Calculations on ScAu (space group R-3m) with AM05 yield a N(E) within ~0.4 eV of EF of 0.828 states/eV per atom. Calculations on GaBPSb (space group P3m1) (+3% biaxial strain in the (0001) plane, other dimensions held) with GLLB-SC yield an electron band mass of 0.25 m0. Calculations on tetragonal RuYP (space group P4/nmm, no. 129) (wavelength: 450, thickness: 10) with DFT-PBEsol yield a minimum principal-axis plasma energy ħω_p,min of 2.78 eV, a R(450 nm) of 46 %, a plasmonic quality factor −ε1/ε2 at 450 nm of 0.07, a L* of 78, a redness (a*) of -3 and a CIE 1976 colour parameter b* of 7. Calculations on trigonal Al3Cu2 (space group P-3m1, no. 164) ((0001) plane strained biaxially by +2%) with rVV10 yield a N(E) within ~0.2 eV of EF of 0.311 states/eV per atom, an energy relative to the unstrained structure of 8.376 meV atom⁻¹ and an average in-plane stress (σxx + σyy)/2 (tensile > 0) of 4.053 GPa. With r2SCAN+rVV10, we obtain for 1T-stannic sulfide ((0001) plane strained biaxially by +0.75%) an electron band mass of 0.43 m0. Calculations on monoclinic Sr2As2O3Se2 (space group C2, no. 5) with DFT-HSE06 yield a calculated Eg^dir of 2.73 eV. Calculations on NaCl-type potassium iodide with GW (G0W0 from PBE) yield a calculated electronic band gap of 6.29 eV. In the lab, it shows a band gap of 6.34 eV (rock salt, mostly low-temperature values). Calculations on rhombohedral In2CaP2 (space group R-3m, no. 166) with DFT-r2SCAN yield a formation enthalpy of -0.78 eV atom⁻¹. Calculations on tetragonal BeCuPd (space group P4/mmm, no. 123) with DFT-r2SCAN yield a ρ of 8.78 g/cm3, an E_compound − E_competing phases of 59 meV atom⁻¹, a crystal binding energy relative to isolated atoms of 4.25 eV atom⁻¹ and a DOS at EF of 0.26 per eV per atom. Calculations on orthorhombic PdBa2Te4 (space group Immm, no. 71) with r2SCAN+rVV10 yield a magnetic moment of 0.00 μB per atom. Calculations on monoclinic GaInN2 (space group Cm, no. 8) (under uniaxial strain of -4.5% in the [001] direction) with r2SCAN+D3(BJ) yield a hole effective mass mh* harmonically averaged over directions of 0.266 m0. Calculations on a nanosheet of rhombohedral carbon (space group R-3m, no. 166) (1L) with rev-vdW-DF2 yield a cleaving energy of 0.35 J/m^2. With DFT-HSE06, we obtain for tetragonal thorium nitride iodide (space group P4/nmm, no. 129) a calculated electronic band gap of 3.68 eV. Calculations on tetragonal AlAu4 (space group P4/mcc, no. 124) (non-spin-polarized) with DFT-r2SCAN yield a ρ of 15.14 g/cm3, a crystal binding energy relative to isolated atoms of 3.60 eV atom⁻¹ and a DOS at EF of 0.22 per eV per atom. As measured, AlAu4 (cubic, P4132) has a density of 16.2 g/cm³. Calculations on trigonal RhSeI (space group P3m1, no. 156) with r2SCAN+D4 yield a ρ of 6.93 g/cm3 and an E_compound − E_competing phases of 76 meV atom⁻¹. Calculations on orthorhombic Ti15Nd14O39S12 (space group Pmm2, no. 25) with r2SCAN, of the electrons alone, at long wavelengths yield a refractive index (RI) of 2.431 and a n_max − n_min of 0.050. With DFT-PBEsol, we obtain for 2H-SiC (space group P63mc) (at 20 GPa) a bulk modulus B of 297 GPa. When SiC (phase not stated) at ambient pressure is measured, the bulk modulus is 221.14 GPa (ceramic, 298 K, hot-pressed). Calculations on cubic ScNaK2F6 (space group Fm-3m, no. 225) (at the lattice parameters of K2NaAlF6) with DFT-PBEsol yield a calculated min. direct gap of 7.457 eV. With r2SCAN+rVV10, we obtain for Sr4Bi2O (space group I4mm) a ρ of 5.96 g/cm3, an E_compound − E_competing phases of -72 meV atom⁻¹ and a crystal binding energy relative to isolated atoms of 3.98 eV atom⁻¹. With r2SCAN+rVV10, we obtain for tetragonal SbO2F (space group I4/m, no. 87) a formation enthalpy of -1.74 eV atom⁻¹. With r2SCAN+rVV10, we obtain for cubic ThLa3 (space group Pm-3m, no. 221) a ρ of 7.94 g/cm3, an E_compound − E_competing phases of 56 meV atom⁻¹, a crystal binding energy relative to isolated atoms of 4.71 eV atom⁻¹ and a DOS at EF of 1.81 per eV per atom. With DFT-r2SCAN, we obtain for cubic dipotassium tetrafluorozincate (space group Fd-3m, no. 227) a mean atomic volume of 17.4 A^3/atom. As measured, K2ZnF4 (I4/mmm) has a volume of 15.42 Å³/atom (diffraction). With GFN1-xTB (tight binding), we obtain for c-boron nitride ((001) plane strained biaxially by -3%) a calculated electronic band gap of 9.93 eV. Measurements on unstrained BN (zincblende, F-43m) find a band gap of 6.4 eV (300 K). Calculations on gamma-CuI (space group F-43m) with DFT-PBEsol (remark: doubtful) yield an εs of 7.7. As measured, it has a static permittivity of 6.5. Calculations on orthorhombic CuMg2 (space group Fddd, no. 70) with DFT-r2SCAN yield a formation enthalpy of -0.10 eV atom⁻¹. Experiment gives CuMg2 (Fddd) a formation enthalpy of -29.41 kJ/mol (calorimetry). With DFT-HSE06, we obtain for tetragonal Cu3AsS4 a calculated Eg^dir of 1.26 eV and a ρ of 4.43 g/cm3. In the lab, it shows a band gap of 1.2 eV and a density of 4.478 g/cm³ (luzonite, X-ray density). Calculations on tetragonal aluminium trifluoride (space group P42/mnm, no. 136) with DFT-PBEsol yield a formation enthalpy of -3.51 eV atom⁻¹. In experiments on AlF3 (R-3c), the formation enthalpy is -1510.4 kJ/mol (single crystal, 298.15 K, fluorine combustion calorimetry). With r2SCAN, harmonic, we obtain for trigonal Zn2SrAs2 (space group P-3m1, no. 164) (element: Sr) a lowest zone-centre optical mode frequency calculated with r2SCAN (negative if imaginary) of 66 cm⁻¹, a maximum Γ-point phonon frequency ω_max (r²SCAN, no non-analytic term correction) of 193 cm⁻¹, a minimum r2SCAN phonon frequency at cell-doubling zone-boundary points (negative if imaginary) of 37 cm⁻¹, a phonon ω_min (r2SCAN, negative if imaginary, else 0) of 0 cm⁻¹, a r²SCAN maximum phonon frequency ω_max of 228 cm⁻¹ and a mode-averaged phonon frequency ω_avg from the r2SCAN meta-GGA of 138 cm⁻¹. Calculations on hexagonal vanadium diphosphide (space group P6/mmm, no. 191) with DFT-PBE yield a mean atomic volume of 13.2 A^3/atom. With DFT-r2SCAN, we obtain for cubic CaLi2 (space group Fd-3m, no. 227) a ρ of 1.05 g/cm3, an E_compound − E_competing phases of -18 meV atom⁻¹, a crystal binding energy relative to isolated atoms of 1.77 eV atom⁻¹ and a DOS at EF of 0.72 per eV per atom. With DFT-HSE06, we obtain for BaSi (space group Cmcm) a calculated electronic band gap of 0.00 eV. Calculations on tetragonal GaAlN2 (space group P-4m2, no. 115) with DFT-PBEsol yield a polycrystalline transverse sound velocity of 4.851 km s⁻¹ and a Debye temperature from elastic constants of 723.3 K.